Researchers measured SmCoO3 (Pnma, Z = 4, 300 K, powder X-ray diffraction) and found that its unit cell volume is 212.4 Å³, or 10.62 Å³ per atom. When C4H5O5N3 (P-1, Z = 2, 170 K, diffraction) is measured, the unit cell volume is 334.6 Å³, or 9.84 Å³ per atom. Researchers measured Mn4N (ε, face-centered cubic, Pm-3m, Z = 1) and found that its unit cell volume is 57.51 Å³, or 11.50 Å³ per atom. When Hf5Si4 (Zr5Si4 type, P41212, 36 atoms per cell) is measured, the unit cell volume is 635.9 Å³, or 17.66 Å³ per atom. When Ce2PdIn8 (tetragonal Ho2CoGa8-type, P4/mmm, Z = 1, X-ray powder diffraction) is measured, the unit cell volume is 268.9 Å³, or 24.45 Å³ per atom. When AgI (zincblende, F-43m, Z = 4, 300 K) is measured, the unit cell volume is 272.9 Å³, or 34.11 Å³ per atom. Researchers measured Si2H2O3 (R-3, hexagonal axes, 84 atoms per cell, single crystal, 100 K, single-crystal X-ray diffraction) and found that its unit cell volume is 1075 Å³, or 12.79 Å³ per atom. When GdH12N3O15 (P-1, Z = 2, 173 K, diffraction) is measured, the unit cell volume is 618.4 Å³, or 9.97 Å³ per atom.